Compound  Space group  experimental value  Method  Result
LaCrAs2  R-3m  -  r2SCAN meta-GGA  highest spin moment in any atom-centred sphere 3.12 μB
TaCo  Pnma  -  r2SCAN meta-GGA  highest spin moment in any atom-centred sphere 0.98 μB; E(best non-AM order) − E(best AM order) -46 meV per magnetic atom
Zr6CoGa2H10  P-62c  -  r2SCAN meta-GGA  highest spin moment in any atom-centred sphere 1.00 μB; average spin splitting in the highest 1 eV of occupied states 0.009 eV; avg. spin splitting (CBM to CBM + 1 eV) 0.008 eV; maximum current spin polarization 0.0 %; E(best non-AM order) − E(best AM order) 7.3 meV per magnetic atom
CaCrFeC2  I-4m2  -  r2SCAN meta-GGA  highest spin moment in any atom-centred sphere 1.47 μB
NbV2Ga4  I4/mmm  -  r2SCAN meta-GGA  highest spin moment in any atom-centred sphere 1.51 μB
MnFeAl  Pnma  -  r2SCAN meta-GGA  highest spin moment in any atom-centred sphere 3.26 μB; E(best non-AM order) − E(best AM order) -53 meV per magnetic atom
ZrFeAl5  P4/mmm  -  r2SCAN meta-GGA  highest spin moment in any atom-centred sphere 1.29 μB
YFe2Ga3  Cmcm  -  r2SCAN meta-GGA  highest spin moment in any atom-centred sphere 2.44 μB; E(best non-AM order) − E(best AM order) -350 meV per magnetic atom
CrRh4Zn3  Pmmm  -  r2SCAN meta-GGA  highest spin moment in any atom-centred sphere 2.73 μB
Ti6Ga2N  I4/mmm  -  r2SCAN meta-GGA  highest spin moment in any atom-centred sphere 0.32 μB
Hf6VZn5  Cmmm  -  r2SCAN meta-GGA  highest spin moment in any atom-centred sphere 1.94 μB
Cm(NO3)(OH)2  P2_1  -  r2SCAN+rVV10  highest spin moment in any atom-centred sphere 6.48 μB; E(best non-AM order) − E(best AM order) -0.6 meV per magnetic atom
KNpCl5  C2/c  -  r2SCAN+U  highest spin moment in any atom-centred sphere 2.85 μB; average spin splitting in the highest 1 eV of occupied states 0.018 eV; avg. spin splitting (CBM to CBM + 1 eV) 0.007 eV
Ce3Ni2Si8  Cmmm  -  r2SCAN meta-GGA  highest spin moment in any atom-centred sphere 0.86 μB
Zr2Ti2In3  Cmmm  -  r2SCAN meta-GGA  highest spin moment in any atom-centred sphere 1.12 μB
CoB2S4O16  P21/c  -  r2SCAN+U  highest spin moment in any atom-centred sphere 2.65 μB; average spin splitting in the highest 1 eV of occupied states 0.007 eV; avg. spin splitting (CBM to CBM + 1 eV) 0.00 eV
Y8NiGa2  C2/m  -  r2SCAN meta-GGA  highest spin moment in any atom-centred sphere 0.36 μB
KYbSe2  R-3m  ordered moment = 0.58 μB (single crystal, for Yb, nuclear Schottky anomaly in zero-field heat capacity)  r2SCAN+rVV10  highest spin moment in any atom-centred sphere 0.68 μB
NiSO4  Pmn2_1  NiSO4 (CrVO4 type, Cmcm): ordered moment = 2.1 μB (for Ni, neutron diffraction)  r2SCAN+U  highest spin moment in any atom-centred sphere 1.74 μB; E(best non-AM order) − E(best AM order) -3.6 meV per magnetic atom
Mn4Ga2CN  P-3m1  -  r2SCAN meta-GGA  highest spin moment in any atom-centred sphere 3.09 μB
Y10CoZn3  P6_3/mmc  -  r2SCAN meta-GGA  highest spin moment in any atom-centred sphere 0.32 μB
TiCoIn  Cmcm  -  r2SCAN meta-GGA  highest spin moment in any atom-centred sphere 0.88 μB
CrPd6Te  P4/mmm  -  r2SCAN meta-GGA  highest spin moment in any atom-centred sphere 3.42 μB
Nb3Te2Se4  P3m1  -  r2SCAN+rVV10  highest spin moment in any atom-centred sphere 0.55 μB